Au2SbSe3 (space group P-1, no. 2)
functional: r²SCAN+rVV10
volume per atom: 28.3 Å³/atom

HfSiGe2O8 (space group C2/m), C2/m order with 33% unlike pairs
functional: r2SCAN
volume per atom: 9.8 Å³/atom

MgZnC (space group F-43m, no. 216)
functional: vdW-DF3-opt1
volume per atom: 12.0 Å³/atom

Zr4SiN5 (space group R-3m), at 4 GPa
functional: optPBE-vdW
volume per atom: 11.3 Å³/atom

LaMo5 (space group P4/mmm)
functional: PBEsol
volume per atom: 17.6 Å³/atom

CsK6Lu7Hf5O24 (space group P-1, no. 2)
functional: r2SCAN
volume per atom: 17.3 Å³/atom

Ba3Mg2In7 (space group R-3m, no. 166)
functional: PET-OMat-S (machine-learned potential)
volume per atom: 30.5 Å³/atom

Cu9Al (space group Pmmn, no. 59)
functional: r2SCAN
volume per atom: 11.8 Å³/atom

Mg2Ge3 (space group C2/m, no. 12)
functional: PBEsol
volume per atom: 19.0 Å³/atom

ScPS4 (space group P-1)
functional: rev-vdW-DF2
volume per atom: 21.6 Å³/atom

WC-type niobium(III) nitride
functional: rev-vdW-DF2
volume per atom: 10.9 Å³/atom
measured: volume = 10.44 Å³/atom (diffraction)

Tl3ZnCl5 (space group I4/mcm, no. 140)
functional: r²SCAN+rVV10
volume per atom: 27.2 Å³/atom

C26H26Cl4P2W (space group P-1, no. 2)
functional: r²SCAN+rVV10
volume per atom: 10.8 Å³/atom

TlAg3S2 (space group P-3m1, no. 164)
functional: r2SCAN
volume per atom: 25.7 Å³/atom
measured: TlAg3S2 (Pbcn): volume = 21.01 Å³/atom (diffraction)

Ti2NiAs2 (space group P63/mmc, no. 194)
functional: r2SCAN
volume per atom: 15.3 Å³/atom

MnPd (space group P4/mmm, no. 123), -0.75% uniaxial strain parallel to [001]
functional: PBEsol
volume per atom: 14.0 Å³/atom
measured: unstrained MnPd (P4/mmm): volume = 14.84 Å³/atom (diffraction)